## In2PbI6 in R3, #146
DFT-HSE06 results
theoretical smallest valence-to-conduction band gap at the same k-point: 1.850 eV
hole effective mass m_h* harmonically averaged over directions: 2.579 m₀

## high cristobalite (silicon(IV) oxide), +4.5% uniaxial strain along [111]
DFT-PBEsol results
theoretical smallest valence-to-conduction band gap at the same k-point: 5.098 eV
experimental value: unstrained SiO2 (P42/mnm): optical gap = 8.75 eV (single crystal, 290 K, optical absorption threshold)

## ScNbO4 (scandium orthoniobate) in I41/amd, #141
DFT-HSE06 results
theoretical smallest valence-to-conduction band gap at the same k-point: 5.107 eV
hole effective mass m_h* harmonically averaged over directions: 1.358 m₀
experimental value: ScNbO4 (monoclinic wolframite-type, P2/c): band gap = 4.8 eV (powder, UV-vis diffuse reflectance)

## GeSbSe3 in R-3, #148, -0.5% uniaxial strain along [1-100]
sX-LDA results
theoretical smallest valence-to-conduction band gap at the same k-point: 0.383 eV